First-principles data

hybrid DFT (HSE06) gives the (100) surface plane of Bi₂Se₃ (Pnma, no. 62) (thickness t = 17.5 Å) a computed smallest direct gap of 1.591 eV. As measured, bulk Bi2Se3 (trigonal layered, R-3m) has a band gap of 0.2 eV (optical measurement).

HSEsol predicts that a sheet of S₂Sn has a computed smallest direct gap of 2.624 eV.

DFT-PBEsol gives LaO₄ScSr (I4mm, no. 107) (fixed SrLaAlO₄ cell) a computed smallest direct gap of 2.943 eV.

PBE0 predicts that zinc-blende SiGe (F-43m) (-1.5% biaxial strain in the (001) plane) has a computed smallest direct gap of 3.572 eV.

GW (G0W0@LDA) gives hexagonal diamond Si (P6₃/mmc, no. 194) a computed smallest direct gap of 1.610 eV. As measured, Si (Fd-3m) has a smallest direct gap of 3.48 eV.

DFT-PBEsol gives magnesite (CMgO₃) a computed smallest direct gap of 5.579 eV.

PW91 gives ordered Hf₀.₂₅Zr₀.₇₅O₂ (P4̄m2, no. 115) a computed smallest direct gap of 4.152 eV.

PBEsol+D3(BJ) predicts that Cl₆Cs₂Pb (Fm3̄m, no. 225) (+2.4% equibiaxial strain in (001)) has a computed smallest direct gap of 1.269 eV.

hybrid DFT (HSE06) gives a sheet of Ge2PBr (-2.4% biaxial strain in its plane) a computed smallest direct gap of 1.927 eV.

HSE06@PBE gives wurtzite CSi a computed smallest direct gap of 5.081 eV. Experimentally, CSi (cubic, F-43m) has a smallest direct gap of 6.0 eV (300 K).

LAK predicts that zinc-blende GaP (F4̄3m, no. 216) has a computed smallest direct gap of 2.661 eV. In the lab, it shows a smallest direct gap of 2.9 eV (0 K).

GW (G0W0@PBE) predicts that B1 IRb (at 2 GPa) has a computed smallest direct gap of 6.189 eV. Measurements on IRb (rocksalt, Fm-3m) at ambient pressure find a band gap of 6.1 eV.

mBJ gives argutite (GeO₂) (sheared by +4.5% between the [100] and [001] axes) a computed smallest direct gap of 3.075 eV. As measured, unstrained GeO2 (rutile, P42/mnm) has a band gap of 4.68 eV.

GW (G0W0@PBEsol) predicts that B₂NP (P4̄m2, no. 115) (uniaxial [001] strain of +0.5%) has a computed smallest direct gap of 1.350 eV.

GW (G0W0@PBE) predicts that LaO₃Sc (P6̄m2, no. 187) has a computed smallest direct gap of 3.439 eV. In experiments on LaO3Sc (Pnma), the band gap is 6.0 eV (onset of optical conductivity).

LDA (VWN) predicts that a sheet of InGaSSe has a computed smallest direct gap of 1.814 eV.

DFT (LDA) gives wurtzite MgO (P6₃mc, no. 186) (fixed ZnO cell) a computed smallest direct gap of 3.854 eV. In experiments on unstrained MgO (rocksalt, Fm-3m), the band gap is 7.77 eV (300 K).

GW (G0W0@PBEsol) gives wurtzite BeO (P6₃mc, no. 186) (-0.5% equibiaxial strain in (0001)) a computed smallest direct gap of 10.51 eV. In experiments on unstrained BeO (P63mc), the band gap is 10.5 eV (300 K, average over anisotropy).

DFT (LDA) predicts that HgZnTe2 (P-4m2) has a computed smallest direct gap of 0.159 eV.

HSE06@PBE gives BrIMg (P3m1, no. 156) a computed smallest direct gap of 4.181 eV.

DFT-PBE predicts that LiPO3 (R-3c) has a computed smallest direct gap of 4.327 eV.

PBE0@PBE predicts that BGaO₃ (R3̄c, no. 167) (fixed InBO₃ cell) has a computed smallest direct gap of 4.372 eV.

HSE06@PBE predicts that the (110) surface plane of PtSe₄Sn (Imma, no. 74) (thickness t = 10.9 Å) has a computed smallest direct gap of 0.937 eV.

DFT-PBE gives rock-salt CaS a computed smallest direct gap of 3.183 eV. In experiments on CaS (Fm-3m), the smallest direct gap is 5.34 eV (NaCl structure, 2 K, at X).